Computed values

| Crystal | Space group | Case | Functional | Remark | Result | experimental value |
|---|---|---|---|---|---|---|
| hexagonal ScAuSn | P63mc | (10-10) facet, 11.8 Å film | DFT (r2SCAN) | - | mean distance to the nearest neighbour 2.773 Å; distance between the film's outermost nuclei 10.79 Å; shortest distance between two atoms 2.717 Å | - |
| Pt2Si(112) (ThH2 structure) covered by Ir(111) | - | - | r²SCAN+rVV10 | - | work of separation 3.59 J/m²; work of adhesion (at most twice the metal's surface energy) 3.59 J/m²; contact angle 76 degrees; spacing 2.11 Å | - |
| Be2PAt | I-42d | - | DFT (PBEsol) | doubtful | mean electronic relative permittivity 7.856; long-wavelength refractive index (mean over directions) 2.803 | - |
| K3B6O10Br | R3m | Be on B's site, site 9b at 0.25 0.75 0.34 | DD-RSH-CAM | further charges may be stable | transition level above valence band (0/-1) 2.06 eV; transition level below conduction band (0/-1) 6.78 eV | - |
| TaFe2B2 | P4/mbm | - | DFT (r2SCAN) | - | largest atomic moment 2.12 μB; magnetisation 0.00 T; size of the spin polarisation at Fermi level 0.00 %; lead of parallel spins over the best other order -39 meV per magnetic atom | - |
| tetragonal BaMoRuP2 | I-4m2 | - | hybrid DFT (HSE06) | - | theoretical band gap 0.00 eV | - |
| non-crystalline In0.4Ga0.33Zn0.27O1.36 | - | - | r²SCAN+rVV10 | a learned potential made the glass | harmonic heat capacity (100 K) 0.193 J/(g K); harmonic heat capacity (150 K) 0.277 J/(g K); harmonic heat capacity (200 K) 0.342 J/(g K); harmonic heat capacity (250 K) 0.390 J/(g K); harmonic heat capacity (300 K) 0.424 J/(g K); harmonic heat capacity (400 K) 0.467 J/(g K) | - |
| Ni2CuZn | P4/mmm | - | DFT (r2SCAN) | - | bulk modulus 182 GPa | - |
| Ru(0001) on B-ended VB2(0001) (aluminium diboride structure) | - | - | r²SCAN+rVV10 | - | work of separation 4.98 J/m²; work of adhesion (at most twice the metal's surface energy) 4.98 J/m²; contact angle 58 degrees; spacing 1.90 Å | - |
| monoclinic SrGaSbO5 | C2/c | CB electrons | r²SCAN + SOC | - | highest power factor over relaxation time (300 K) 2.4 ×10¹⁰ W/(m K² s); highest power factor over relaxation time (600 K) 6.7 ×10¹⁰ W/(m K² s); highest power factor over relaxation time (900 K) 12 ×10¹⁰ W/(m K² s) | - |
| Sc4GaC2Sb | P-6m2 | - | DFT (r2SCAN) | - | plasma frequency 4.50 eV; rms Fermi velocity 8.09 ×10⁵ m/s; resistivity times mean free path 21.3 ×10⁻¹⁶ Ω m²; lowest plasma frequency 0.41 eV; highest plasma frequency 5.50 eV; resistivity times mean free path along best axis 14.3 ×10⁻¹⁶ Ω m² | - |
| monoclinic La6Pt5Au | C2/m | - | DFT (r2SCAN) | - | reflectance (450 nm) 22 %; reflectance (550 nm) 88 %; reflectance (633 nm) 78 %; reflectance (650 nm) 76 % | - |
| S6O18 | R-3 | - | r²SCAN+D4 | - | volume 14.1 Å³ per atom | S6O18 (Pna21): volume 14.49 Å³/atom (diffraction) |
| triclinic Yb2CuGe4O12 | P-1 | - | r²SCAN+U | - | volume 13.0 Å³ per atom | - |
| orthorhombic TbVO3 | - | (100) facet, top layer 2 O, then Tb, from the bulk band edges | r²SCAN+U | 4f levels left out | surface ionization energy 4.15 eV | - |
| orthorhombic Zn2Ga10Sn | Fmmm | - | DFT (r2SCAN) | - | mean Bader basin volume (Zn) 15.8 Å³; mean Bader basin volume (Ga) 18.4 Å³; mean Bader basin volume (Sn) 27.3 Å³ | - |